According to r2SCAN, SrTl₂O₄ [#62] has a K_0 of 117 GPa.
According to r2SCAN, MnIn2Ga8HfF36 [C2] has a K_0 of 27 GPa.
According to r2SCAN, NiMo₁₂Si₃ [#47] has a K_0 of 265 GPa.
According to r2SCAN+rVV10, La₄SiSbN [#63] has a K_0 of 66 GPa.
At the SevenNet-l3i5 (machine-learned potential) level, Hg₄ZnSe₂Te₃ [#119] (in the CdHg₄Se₂Te₃ lattice) shows a K_0 of 32 GPa.
According to r2SCAN, Pd3Te2 [R32] has a K_0 of 86 GPa.
At the r2SCAN+rVV10 level, rock-salt BiLu [#225] shows a K_0 of 63 GPa.
At the r2SCAN+rVV10 level, C16H48Si8 [P-1] shows a K_0 of 8 GPa.
At the MACE-MPA-0 (machine-learned potential) level, MoTa₄Hf [#38] shows a K_0 of 182 GPa.
At the r2SCAN level, Co₇Fe₃ [#123] shows a K_0 of 204 GPa.
At the PET-OMat-S+D3(BJ) (machine-learned potential) level, VNa₂KO₄ [#121] shows a K_0 of 45 GPa.
At the PBEsol level, Au3Ge [Pm-3m] shows a K_0 of 137 GPa.
At the r2SCAN level, NiFeP [#119] shows a K_0 of 143 GPa.
According to SevenNet-0 (machine-learned potential), InScSSe [#160] has a K_0 of 31 GPa.
According to r2SCAN+U, NiLa₄LiO₈ [#65] has a K_0 of 148 GPa.
At the r2SCAN level, InY₃As₂Te₂ [#166] shows a K_0 of 44 GPa.
At the r2SCAN+rVV10 level, SnHfS₃ [#62] shows a K_0 of 82 GPa.
At the r2SCAN level, CrP2 [P-6m2] shows a K_0 of 147 GPa.
According to r2SCAN, D03 Co₃Fe has a K_0 of 204 GPa.
According to r2SCAN+U, VP₂O₆ [#15] has a K_0 of 89 GPa.
At the PBEsol level, Ni₅Ti [#65] shows a K_0 of 220 GPa.
According to PBEsol, Pb4SbBr5 [C2/m] has a K_0 of 14 GPa.
According to r2SCAN, Al₅CuMo₂ [#123] has a K_0 of 158 GPa.
According to PET-OMAD-S (machine-learned potential), BeCd₂Mg₂Te₅ [#160] has a K_0 of 40 GPa.
According to r2SCAN, La3PdSi3 [C2/m] has a K_0 of 74 GPa.
According to r2SCAN, In₄MgLa₁₅ [#123] has a K_0 of 35 GPa.
According to r2SCAN, NiPd5 [C2/m] has a K_0 of 180 GPa.
At the rev-vdW-DF2 level, zircon VErO₄ shows a K_0 of 143 GPa. Measurements on it find a bulk modulus of 134 GPa (single crystal, single-crystal XRD in helium).
According to PET-MAD-S 1.6 (machine-learned potential), SrRa₄O₅ [#87] has a K_0 of 62 GPa.
According to r2SCAN, Ti₂HfC₃ [#71] has a K_0 of 252 GPa.
At the PBEsol level, Au₄Pd [#71] shows a K_0 of 181 GPa.
At the PBEsol level, CuYP₂ [#119] shows a K_0 of 110 GPa.